Al2F9Fe (P-3m1, No. 164), Sn at the Al position, Sn doping level: 16.7% by PBE → total magnetic moment per cell 14 μB, largest atomic spin magnetic moment 4.018 μB
MgNi2Sb2Ti (R3m, No. 160) by PBE → calculated density 6.62 g/cm3, energy above the lowest-energy combination of other phases -90 meV per atom, cohesive energy 4.15 eV atom⁻¹
β-cristobalite O2Si (I-42d, No. 122), (001)-plane biaxial strain: +2% by PBEsol → minimum optical phonon frequency ω_min at the Γ point (imaginary modes negative) 106.1 cm⁻¹
D03 Fe3Si by r2SCAN → largest atomic magnetic moment 2.65 μB, magnetisation μ0M 1.72 T, Fermi-level spin polarization magnitude 40 %, E(lowest non-FM order) − E(FM) 80 meV per magnetic atom [experiment: ordered moment 1.2 μB (for Fe), saturation magnetisation 1.24 T]
LaPSe (P21/m) by r2SCAN → E_form -1.78 eV atom⁻¹
Al2InN4Sc (P3m1, No. 156), 3 GPa by r2SCAN → minimum optical phonon frequency ω_min at the Γ point (imaginary modes negative) 74.77 cm⁻¹, relative permittivity εr (electronic contribution, averaged over directions) 5.393, directionally averaged long-wavelength refractive index 2.322
LiPS2Y2 (P-3m1, No. 164) by r2SCAN+rVV10 → net magnetic moment μ 0.00 Bohr magnetons per atom
LiZn3 (P63/mmc, No. 194) by PBEsol, Reuss's bound at 300 K → PBEsol Reuss bulk modulus KR at room temperature 61 GPa
AgPb (P4/mmm, No. 123) by PBEsol (remark: doubtful: the cell and its end members may not have kept one structure) → mixing energy relative to Pb and Ag in the Fm-3m structure 114.7 meV per atom
Ba2BeBiN (P21/m, No. 11) by r2SCAN+rVV10 → calculated density 4.93 g/cm3, energy above the lowest-energy combination of other phases 191 meV per atom, cohesive energy 4.13 eV atom⁻¹
Be4RbSb3 (R-3m, No. 166) by r2SCAN → computed bandgap 0.00 eV
cubic CZr, 8 GPa by PET-OMAD-S (machine-learned potential) → aggregate compressional wave velocity VP 7.940 km s⁻¹, transverse wave speed cT in a polycrystalline solid 4.672 km s⁻¹, θD from the mean sound velocity 668.3 K [experiment: CZr (Fm-3m) at ambient pressure: longitudinal speed of sound 8.24 km/s (298 K); CZr (NaCl type, Fm-3m) at ambient pressure: Debye temperature 649 K (calorimetric)]